Simulation summary

## EuAl2Si2O8 [P-3]
r2SCAN results
distance to the convex hull: 0.0 meV atom⁻¹
atomization energy per atom: 6.42 eV per atom
crystallographic density D_x: 3.64 g cm⁻³

## Ba2Au6InAl [C2/m]
r2SCAN results
number of 5p electrons per indium atom in filled states: 2.7
occupied In 5p band center relative to the Fermi level: -3.00 eV
number of 3p electrons per aluminum atom in filled states: 2.7
occupied Al 3p band center relative to the Fermi level: -3.45 eV

## orthorhombic palladium monosilicide, ε_[001] = -3.6%, uniaxial
MS0 results
density of states N(E) averaged over approximately E_F ± 0.2 eV: 0.226 states/eV per atom
strain-induced change in total energy: 7.395 meV atom⁻¹
σ_uniaxial (tensile > 0): -4.707 GPa

## CuAuIn2S4 (copper gold indium sulfide) [Fmm2], temperature: 300 K
r2SCAN results
phononic part of the thermal conductivity: 2.8 W m-1 K-1
lattice thermal conductivity κ_l in the absence of isotopic disorder: 2.9 W m-1 K-1
lattice thermal conductivity at a grain size of 100 nm: 1.9 W m-1 K-1
lattice thermal diffusivity: 1.7 mm²/s
C_V/V: 1.67 MJ/(m³ K)
anharmonic phonon line width in % of frequency (heat-capacity-weighted average): 2.3

## Cr5Si3 (chromium silicide) [P6_3/mcm], (10-10) surface plane
PBEsol results
work function φ: 4.89 eV

## KNpS3 (potassium neptunium sulfide) [Pm-3m], 237Np Mössbauer spectroscopy
r2SCAN+rVV10 results
isomer shift at Np nuclei (NpAl2 standard): -21 mm/s

## intermetallic Y2Ga8Al [P4/mmm]
r2SCAN results
formation energy: -0.35 eV per atom

## intermetallic Ba2Pt5Au5 [Pmmm]
r2SCAN results
ρ × λ (worst axis): 26.4 ×10⁻¹⁶ Ω m²

## Ba3TeSe2 [P-3m1], temperature: 600 K
r2SCAN+rVV10 results
median phonon mean free path for heat conduction: 13 nm
median v_g (heat carriers): 1.7 km s⁻¹
median relaxation time of heat-carrying phonons: 7.2 ps

## intermetallic RuCuZn2 [C2/m], neutral point defect O_i, supercell size: 36 atoms, reference: pure elements
BEEF-vdW results
remark: doubtful: it includes the strain energy of another functional's geometry
defect formation energy: 0.20 eV

## In(TeO3)Cl [P2_1/c], valence-band holes
r2SCAN+SOC results
maximum S²σ/τ at 300 K: 7.9 ×10¹⁰ W/(m K² s)
maximum S²σ/τ at 600 K: 15 ×10¹⁰ W/(m K² s)
maximum S²σ/τ at 900 K: 23 ×10¹⁰ W/(m K² s)

## intermetallic MgPt6Al5 [C2/m]
r2SCAN results
ρ × λ (worst axis): 20.6 ×10⁻¹⁶ Ω m²

## full-Heusler HfPd2In
LDA results
atomic volume: 16.7 A^3/atom

## Ag2In2SiS6 [Cc]
r2SCAN results
remark: signs depend on the cell's orientation
piezoelectric stress constant (e11): 0.10 C/m2
piezoelectric stress constant (e12): -0.05 C/m2
piezoelectric stress constant (e13): -0.13 C/m2
piezoelectric stress constant (e15): 0.01 C/m2
piezoelectric stress constant (e24): 0.12 C/m2
piezoelectric stress constant (e26): -0.12 C/m2

## C5H3BrN2Te2 [P1], at 4 GPa
HSE06+D3 results
calculated E_gap: 1.74 eV

## KAg2VCl6 (potassium silver vanadium chloride) [R3]
r2SCAN+U+rVV10 results
conduction-band density-of-states effective mass: 3.4 m0
N_C (300 K): 1.5e+20 cm⁻³
CB1–CB2 separation within the CBM spin channel: 1.54 eV
energy of the opposite-spin conduction band minimum above the CBM: 1.23 eV
effective mass of holes: 5.1 m0
hole density-of-states effective mass: 11 m0

## MgTeO4 [P2_1/c]
r2SCAN results
incompressibility: 148 GPa

## La4AuGeN [Cmcm]
r2SCAN results
number of 4s electrons per germanium atom in filled states: 1.4
occupied Ge 4s band center relative to the Fermi level: -7.84 eV
number of 4p electrons per germanium atom in filled states: 3.1
occupied Ge 4p band center relative to the Fermi level: -1.60 eV
number of 2p electrons per nitrogen atom in filled states: 3.9
occupied N 2p band center relative to the Fermi level: -3.05 eV

## CsI5 (cesium iodide) [Cmcm]
r2SCAN+rVV10 results
formation energy: -0.61 eV per atom

## NaSnN [P63mc]
r2SCAN+rVV10 results
atomic volume: 17.2 A^3/atom
observed: volume = 17.44 Å³/atom (220 K, diffraction)

## aktashite (Cu6Hg3As4S12), point defect F_S, 9b site (0.11, 0.34, 0.72)
r2SCAN with HSE06 band edges results
(1+/1−) CTL above the VBM: 0.38 eV
(1+/1−) CTL below the CBM: 0.87 eV

## glassy Bi23.2Nb12O64.8
r2SCAN+rVV10 results
remark: a learned potential made the glass; this method failed its lab check; its conductivities tend to be low
thermal conductivity at 600 K from Allen-Feldman theory: 0.649 W m-1 K-1

## LaTiAsO2 [Cmcm]
r2SCAN+SOC results
remark: The undoped crystal's own electrons and holes change the coefficient by 10 μV/K or more up to 10¹⁹ per cm³ at 300 K, up to 10²⁰ at 600 K and up to 10²⁰ at 900 K, and the second set's often at heavier doping and lower temperature too. Those values, of which some even have their sign reversed, hang on the overlap, and on giving electrons and holes the same relaxation time. r2SCAN can close a real gap. HSE06 gives these bands a gap of 0.04 eV
intrinsic σ/τ at 300 K: 6.5 ×10¹⁸ per Ω m s
intrinsic σ/τ at 600 K: 11 ×10¹⁸ per Ω m s
intrinsic σ/τ at 900 K: 16 ×10¹⁸ per Ω m s

## intermetallic Hf3FeRu4 [P4/mmm]
r2SCAN results
interband ε_2 averaged over 800–2500 nm: 20